DFT results

1. tetragonal CuLa2Ni3Si4 (P-4m2, tetragonal): DFT-r2SCAN C11 233 GPa, C12 53.3 GPa, C13 94.7 GPa, C33 191 GPa, C44 91.1 GPa, C66 49.0 GPa
2. monoclinic Ge2Si4V3 (C2, monoclinic): DFT-PBEsol density of electronic states g(E) within roughly 0.4 eV on either side of the Fermi level 0.488 states/eV per atom, ΔH_mix relative to VSi2 (P6222) and VGe2 (P6222) 25.33 meV atom⁻¹
3. rhombohedral Bi8Se3 (R-3m, rhombohedral): r2SCAN+rVV10 average net Bader charge per Bi atom 0.29 e, average net Bader charge per Se atom -0.78 e
4. tetragonal Cs2GeSe4Zn (P4/nbm, tetragonal): WC (remark: doubtful: it includes the strain energy of another functional's geometry) ΔH_f -0.77 eV/atom
5. monoclinic MgO3Si (C2/m, monoclinic): DFT-r2SCAN (remark: without LO-TO splitting) top zone-centre optical mode 1048 1/cm [experiment: MgO3Si (R-3): highest zone-centre phonon 802 cm⁻¹ (powder, 293 K, Raman spectroscopy)]
6. tetragonal Al2PSb (P-4m2, tetragonal): DFT-HSE06 calculated E_g^dir 1.24 eV
7. monoclinic CuRh2Zn6 (C2/m, monoclinic): DFT-r2SCAN ε_2 at 0.5 eV excluding the intraband (Drude) term 88, ε_2 at 0.75 eV excluding the intraband (Drude) term 41, ε_2 at 1 eV excluding the intraband (Drude) term 27, ε_2 at 1.25 eV excluding the intraband (Drude) term 23, ε_2 at 1.5 eV excluding the intraband (Drude) term 18, ε_2 at 2 eV excluding the intraband (Drude) term 17
8. monoclinic Ge2SeTe (P21/m, monoclinic), 2D form, 1-layer-thick film: DFT (LDA) surface ionization energy 4.43 eV
9. FeTaO4 (Pna21): r2SCAN+U Fe 3d PDOS per atom integrated over occupied states 5.6, occupied Fe 3d band center relative to the valence band maximum -5.55 eV, Ta 5d PDOS per atom integrated over occupied states 2.3, occupied Ta 5d band center relative to the valence band maximum -4.12 eV, O 2p PDOS per atom integrated over occupied states 5.0, occupied O 2p band center relative to the valence band maximum -2.75 eV
10. tetragonal Cl8CoTl5 (I-4m2, tetragonal): r2SCAN+U+rVV10 spacing between the uppermost valence band and the next one of like spin 0.00 eV
11. cubic calcium fluoride (110) with a tetragonal Sr2Nb5O9(001) overlayer: r2SCAN+rVV10 with HSE06 band edges (remark: this method failed a lab check: a barrier's change between two metals on one substrate) Φ_Bn 3.04 eV, Φ_Bp 6.45 eV
12. Ti6O2N (P-31m): DFT-r2SCAN modulus of rigidity (G) 102 GPa, Young's modulus of elasticity 263 GPa
13. orthorhombic B6Dy2Ru (Pbam, orthorhombic): DFT-r2SCAN ε_2 at 3 eV excluding the intraband (Drude) term 16, ε_2 at 5 eV excluding the intraband (Drude) term 8.7
14. monoclinic CoNbRu (C2/m, monoclinic): DFT-r2SCAN cell volume per atom 14.0 Å³ per atom
15. trigonal Ge3NiPt2Ti3 (11-20) surface (P3m1, trigonal), 8.2 Å slab: DFT-PBEsol surface electron affinity (EA) 4.16 eV
16. rhombohedral CaPt3SrZn (R3m, rhombohedral): DFT-r2SCAN frequency of the lowest Γ-point optical mode (negative values denote imaginary frequencies) 75.02 1/cm
17. rhombohedral BaSrZn2 (R3m, rhombohedral): r2SCAN+rVV10 μ_0M 0.010 T, P(E_F) 40 %
18. monoclinic CaO8P2Si (C2/c, monoclinic), [001] axis strained uniaxially by -2.4%: DFT-HSE06 calculated min. direct gap 8.010 eV
19. cubic inverse perovskite Ba3NSn: r2SCAN+rVV10 Sn-projected spin moment magnitude from a calculation with spin-orbit coupling 0.20 Bohr magnetons, N-projected spin moment magnitude from a calculation with spin-orbit coupling 0.31 Bohr magnetons, net μ_spin (SOC) 0.68 μB per formula unit
20. tetragonal CrMnO6Sr2 (P4/mmm, tetragonal): r2SCAN+U modulus of rigidity (G) 115 GPa, Young's modulus of elasticity 286 GPa, Poisson's ratio 0.25, D_calc 5.68 g cm⁻³, B 188 GPa, elastic anisotropy index Aᵁ 0.16
21. tetragonal BeTe2Zn (101) surface (I-42d, tetragonal), terminated by a half-occupied layer of Zn over Te, from the bulk band edges: r2SCAN+rVV10 surface ionization energy 5.39 eV
22. monoclinic HfO7Rb2Si2 (P21/m, monoclinic): DFT-HSE06 calculated E_g^dir 6.51 eV, calculated fundamental gap including spin–orbit effects 6.51 eV, calculated SOC-corrected minimum direct gap 6.51 eV
23. orthorhombic Ru4Ta3V (Pmmm, orthorhombic): DFT-r2SCAN ΔH_f -0.35 eV/atom
24. orthorhombic BPdV (Cmcm, orthorhombic): DFT-r2SCAN unscreened free-carrier plasma energy ħω_p 5.02 eV, smallest principal Drude plasma energy ħω_p 2.73 eV, energy of the lowest-lying plasmon 8.02 eV, localized surface plasmon resonance quality factor −ε_1/ε_2 at 633 nm 0.12, solar absorptance α_s (opaque) 37 %, T_lum (film thickness 10 nm) 17 %